First-principles data

Within PET-MAD-S 1.6 (machine-learned potential), CdAs2 (cadmium diarsenide) [I4122, tetragonal] (at a pressure of 1 GPa) is found to have a mean lattice thermal conductivity at 300 K of 3.176 W/(m K), a lattice thermal conductivity across the c axis at 300 K of 2.497 W/(m K), a lattice thermal conductivity along the c axis at 300 K of 4.534 W/(m K) and a mean lattice thermal conductivity at 300 K with a single isotope of each element of 3.196 W/(m K). Within PBEsol, InP (indium(III) phosphide) is found to have a mean lattice thermal conductivity at 300 K of 67.84 W/(m K) and a mean lattice thermal conductivity at 300 K with a single isotope of each element of 68.61 W/(m K). In experiments on it, the thermal conductivity is 70 W/(m K) (zincblende, 298 K). Within PET-OMat-S (machine-learned potential), Bi2Mg2Sr [P-3m1, trigonal] is found to have a mean lattice thermal conductivity at 300 K of 3.397 W/(m K), a lattice thermal conductivity across the c axis at 300 K of 3.391 W/(m K), a lattice thermal conductivity along the c axis at 300 K of 3.410 W/(m K) and a mean lattice thermal conductivity at 300 K with a single isotope of each element of 3.412 W/(m K). half-Heusler NiYSb (at a pressure of 3 GPa) was studied in PET-MAD-S 1.6 (machine-learned potential), where its mean lattice thermal conductivity at 300 K equals 8.691 W/(m K) and its mean lattice thermal conductivity at 300 K with a single isotope of each element equals 8.918 W/(m K). When NiYSb (F-43m) at ambient pressure is measured, the thermal conductivity is 2.3 W/(m K) (300 K, lattice part).